## hexagonal AlYO3
MS2 results
V/N: 11.7 Å3/atom
observed: volume = 12.34 Å³/atom (diffraction)

## Pt4PdNb5 in P4/mmm, #123
r2SCAN results
V/N: 16.1 Å3/atom

## Al9Rh2 in P21/c, #14
r2SCAN results
V/N: 15.9 Å3/atom
observed: volume = 16.11 Å³/atom (diffraction)

## C4H12Br4FeP in F-43m, #216, at 1.5 GPa
CHGNet 0.3.0+D3(BJ) (machine-learned potential) results
V/N: 12.7 Å3/atom

## RhPt2Te6 in C2/m, #12
r2SCAN+rVV10 results
V/N: 26.8 Å3/atom

## Mg4CaO5 in I4/m, #87
r2SCAN results
V/N: 10.3 Å3/atom

## ZnAu2Sc in Fm-3m, #225
PET-OMAD-S (machine-learned potential) results
V/N: 16.9 Å3/atom

## Zn2BeSe2Te in P3m1, #156
HSE06 results
V/N: 22.9 Å3/atom

## In2Bi5O12 in C2/m, #12
r2SCAN results
V/N: 14.5 Å3/atom

## SnNpKBr6 in P-31c, #163
r2SCAN+U results
V/N: 39.1 Å3/atom

## Ba4In2N in I41/amd
r2SCAN results
V/N: 34.7 Å3/atom

## orthorhombic GaFeO3
r2SCAN+U results
V/N: 10.5 Å3/atom

## CdNiNb in F-43m, #216
MACE-MPA-0 (machine-learned potential) results
V/N: 17.9 Å3/atom

## MgCd4Se5 in R3m
PET-OMAD-S (machine-learned potential) results
V/N: 27.7 Å3/atom

## MnSmSi in P4/nmm, #129
r2SCAN+rVV10 results
V/N: 20.1 Å3/atom

## NbUO5 in Pbcm, #57
r2SCAN results
V/N: 14.1 Å3/atom

## ordered Ga0.5Al0.5As0.25Sb0.75 in R3m, #160
LDA results
V/N: 26.7 Å3/atom

## Al6PAs4Sb in P3m1, #156
r2SCAN results
V/N: 23.5 Å3/atom

## AlZn in R-3m, #166
r2SCAN+D4 results
V/N: 15.0 Å3/atom

## CuNa3F6 in R-3, #148
r2SCAN+U+rVV10 results
V/N: 12.7 Å3/atom

## V4W in I4/m, #87
MACE-MPA-0 (machine-learned potential) results
V/N: 13.9 Å3/atom

## VReS4 in R3m, #160
rev-vdW-DF2 results
V/N: 16.6 Å3/atom

## RbZr2P3O12 in R-3c, #167
r2SCAN results
V/N: 14.9 Å3/atom

## Ga3RuHo in Pm-3m, #221
r2SCAN results
V/N: 17.1 Å3/atom